DFT (PBE) predicts that CuPN₂ (P4₁) (spin-restricted) has a ρ of 4.56 g/cc and a cohesive energy (E_coh) of 4.40 eV atom⁻¹.
DFT (r2SCAN) gives ordered Hf₀.₅Ti₀.₅Be (Fm3̄m) a V/N of 13.9 Å3/atom.
DFT (r2SCAN) gives TaNF (P2₁/c) a V/N of 11.4 Å3/atom.
DFT (PBE) predicts that ZrSiS (P4/nmm) (remark: without LO-TO splitting) has a highest Γ-point phonon frequency of 344 cm^-1. Experiment gives it a highest zone-centre phonon of 347 cm⁻¹ (tetragonal PbFCl-type, single crystal, 300 K, Raman spectroscopy).
r²SCAN+rVV10 gives InCl (P213) a V/N of 29.3 Å3/atom.
PET-OMat-S (machine-learned potential) predicts that Hf₂VC₃ (C2/m) has an E_f of -0.74 eV atom⁻¹.
DFT (r2SCAN) predicts that LiNiSi2 (Fm-3m) has a magnetic moment of 0.00 μB/atom.
DFT (r2SCAN) predicts that BaAlGeH (P3m1) (-1% biaxial strain in the (0001) plane) has an E_strain of 2.061 meV atom⁻¹ and a mean in-plane stress σ_∥ (positive = tensile) of -1.457 GPa.
PET-OMat-S (machine-learned potential) predicts that PtCuAl (P3m1) has an elastic tensor component C44 of 53.76 GPa, a Poisson's ratio (Hill) of 0.348, a polycrystalline longitudinal elastic wave velocity v_l of 4.347 km s⁻¹, an aggregate shear-wave velocity V_S of 2.097 km s⁻¹ and a Debye temperature from elastic wave velocities of 288.9 K.
r²SCAN+U gives LiVO₂ (C2/m) a ρ of 4.17 g/cc and an energy relative to competing phases of -46 meV atom⁻¹. In experiments on LiVO2 (R-3m), the density is 4.4 g/cm³.
DFT (r2SCAN) gives CaThF₆ (Cmme) a ρ of 5.27 g/cc, an energy relative to competing phases of 52 meV atom⁻¹ and a cohesive energy (E_coh) of 5.98 eV atom⁻¹.
r²SCAN+U predicts that CrO(SO₄) (C2/c) has a maximum on-site magnetic moment of 1.81 μ_B, a magnetisation μ_0M of 0.29 T, a spin polarization ratio at the Fermi energy (absolute value) of 100 % and a magnetic energy difference ΔE = E_other − E_FM (lowest-energy other order) of 1 meV per magnetic atom.
DFT-LDA gives a sheet of Sb2Te3 (R-3m) (3 layers) a cleaving energy of 0.41 J/m^2.
r²SCAN+rVV10 with independent particles and HSE06's gap predicts that Si₂P₄O₃F₂ (C2) has an ion-clamped dielectric constant within the independent-particle approximation (IPA) of 4.98, a spread in the absorption edge across light polarizations of 1.77 eV, a photovoltaic efficiency limit for an absorber thickness of 500 nm of 29.3 % and a linear absorption coefficient at a wavelength of 589 nm of 7.94 per μm.
r²SCAN+rVV10 predicts that NaTlSe₂ (I4/mcm) has an E_f of -0.67 eV atom⁻¹.
r²SCAN+U predicts that FeF₃ (Immm) has an E_f of -2.27 eV atom⁻¹. In the lab, FeF3 (R-3c) shows a formation enthalpy of -1042 kJ/mol (298 K).
PET-OMAD-S (machine-learned potential) predicts that GaAl₂P₃ (I4̄m2) (remark: without LO-TO splitting) has a highest Γ-point phonon frequency of 442 cm^-1.
GW (G₀W₀@r²SCAN) predicts that AuCl (I4₁/amd) (start: r²SCAN) has a calculated energy gap of 2.76 eV.
derived from a calculation of effective masses (r²SCAN on HSE06+D3's structure, without spin-orbit coupling) gives InSb₂S₄Cl (C2/m) a r2SCAN hole effective mass averaged in the layer plane of 0.78 m0.
DFT (r2SCAN) predicts that MnCuSb₂ (P3̄m1) has a ρ of 7.43 g/cc, an energy relative to competing phases of 45 meV atom⁻¹, a cohesive energy (E_coh) of 3.13 eV atom⁻¹ and a total density of states (TDOS) at E_F of 0.40 per eV per atom.
an independent-particle absorption spectrum (r²SCAN, shifted to HSE06's gap) gives Hg4ScF5 (Cmmm) an ion-clamped dielectric constant within the independent-particle approximation (IPA) of 6.09 and a calculated blueshift of the optical absorption onset from the electronic band gap of 1.36 eV.
r²SCAN+rVV10 predicts that Rb2O2 (Immm) has a magnetic moment of 0.00 μB/atom.
DFT (PBEsol) predicts that fcc Ir ([001], [110] shear strain component = +6.75%) has a resistivity ρ at 300 K of 5.1 micro-ohm cm. Experimentally, unstrained Ir (fcc, Fm-3m) has a resistivity of 4.9 μΩ cm (298 K).
DFT (PBEsol) gives TiSiO₄ (I4̄m2) (uniaxially strained by -1.2% along [110]) (remark: without LO-TO splitting) a highest Γ-point phonon frequency of 811 cm^-1.
optB88-vdW gives TaWMoC₂ (R3m) (remark: doubtful: it includes the strain energy of another functional's geometry) an E_f of -0.16 eV atom⁻¹.
DFT (PBEsol) predicts that CsTiBr3 (P63/mmc) has a V/N of 30.0 Å3/atom. Measurements on it find a volume of 32.27 Å³/atom (diffraction).
MACE-MPA-0 (machine-learned potential) gives TiNbO4 (I-4m2) a V/N of 12.5 Å3/atom.
PET-OMat-S (machine-learned potential) gives ordered Ga₀.₅Al₀.₅N (P4/mmm) (ε = -3% along [001], all other strain components zero) (remark: without LO-TO splitting) a highest Γ-point phonon frequency of 705 cm^-1.
DFT (r2SCAN) predicts that Ba₃Lu₂O₆ (I4/mmm) has a ρ of 7.20 g/cc, an energy relative to competing phases of 16 meV atom⁻¹ and a cohesive energy (E_coh) of 6.16 eV atom⁻¹.
r²SCAN+U gives Cs₃MnO₄ (P2₁/m) a ρ of 4.51 g/cc and an energy relative to competing phases of 22 meV atom⁻¹.
DFT (PBEsol) gives NiAgCu₂ (P4/mmm) a lowest zone-center optical phonon frequency (negative if imaginary) of 131.5 cm^-1, a ρ_ab (phonon-limited, 300 K) of 3.294 micro-ohm cm, a ρ_c (phonon-limited, 300 K) of 3.008 micro-ohm cm, a λ of 0.099 and an electron MFP at 300 K of 29.68 nm.
DFT-LDA gives MgCu2-type ScAl₂ a V/N of 17.2 Å3/atom.